Benchmark for CrB-type CaSi (Cmcm)

Formation energy: calculated: RPBE -0.551 eV/atom; PET-OMAD-S (machine-learned potential) -0.592 eV/atom; r²SCAN+rVV10 -0.623 eV/atom; DFT (PBEsol) -0.584 eV/atom; r2SCAN meta-GGA -0.609 eV/atom; PET-MAD-S 1.6 (machine-learned potential) -0.612 eV/atom; PBE+D3(BJ) -0.591 eV/atom; PET-OMat-S (machine-learned potential) -0.54 eV/atom; DFT (PBE) -0.544 eV/atom; WC -0.637 eV/atom; MACE-MPA-0 (machine-learned potential) -0.549 eV/atom | lab: -99.2 kJ/mol, or -0.514 eV per atom (formation enthalpy, at 298 K, from vapour pressures by Knudsen effusion); -99.21 kJ/mol, or -0.5141 eV/atom (formation enthalpy, powder, 298 K, Knudsen effusion mass spectrometry and microbalance)
Entropy at 300 K: calculated: PET-OMAD-S (machine-learned potential) 55.7 J/(K mol CaSi); DFT (PBEsol) 56.14 J/(K mol CaSi) | lab: 45.19 J/(mol K) (standard entropy, orthorhombic, 298.15 K)
Resistivity at 300 K: calculated: r2SCAN meta-GGA 36.91 μΩ cm; DFT (PBEsol) 32.11 μΩ cm | lab: 282 μΩ cm (polycrystal, 273 K)
Density: calculated: r2SCAN meta-GGA 2.39 g/cm³; r²SCAN+rVV10 2.41 g/cm³; DFT (PBE) 2.377 g/cm³; DFT (PBEsol) 2.453 g/cm³ | lab: 2.39 g/cm³; 2.32 g/cm³ (orthorhombic); 2.386 g/cm³ (X-ray)